We ran PBEsol on LN-type ZnSnO$_{3}$ (+4.5% uniaxial strain along [1-100]) and found that its lowest optical phonon at the zone centre (negative if imaginary) is 104.4 cm⁻¹.
We ran r2SCAN+U+rVV10 on C4H6NiO6 in P21/c and found that its gap slope with pressure is -55.6 meV/GPa, its calculated gap slope with log volume is 0.66 eV, its calculated least direct gap slope with log volume is 0.43 eV, its log moment slope with log volume is 0.02 and its hydrostatic bulk modulus is 11.9 GPa.
We ran r2SCAN on Bi$_{4}$Sc$_{3}$InO$_{16}$ in P2 and found that its bulk modulus is 150 GPa.
When YBi(PO$_{4}$)$_{2}$ in I$\bar{4}$m2 is calculated with r2SCAN, the powder d is 0.21 pm/V, the largest d with pump and harmonic polarised alike is 0.28 pm/V and the Miller ratio is 0.013 pm/V.
We ran r2SCAN on HfTaGa in Ima2 and found that its permittivity at 633 nm (ε1) is 3.9 and its permittivity at 633 nm (ε2) is 19.
When AgGaTe2 (I-42d) is measured, the volume is 29.51 Å³/atom (diffraction). We ran LDA on AgGaTe$_{2}$ in R$\bar{3}$m and found that its volume is 23.0 Å³/atom.
We ran r2SCAN on MnPt6Sb in P4/mmm and found that its field gradient's asymmetry (Mn) is 0.00, its quadrupole coupling size (Mn) is 1.44 MHz, its highest NQR line (Mn) is 0.431 MHz, its field gradient Vzz (Sb) is 2.58 ×10²¹ V/m² and its field gradient's asymmetry (Sb) is 0.00.
We ran r2SCAN on SrCu$_{2}$Ag$_{3}$ in P6/mmm and found that its reflectance (450 nm) is 57 %, its reflectance (550 nm) is 73 %, its reflectance (633 nm) is 81 % and its reflectance (650 nm) is 82 %.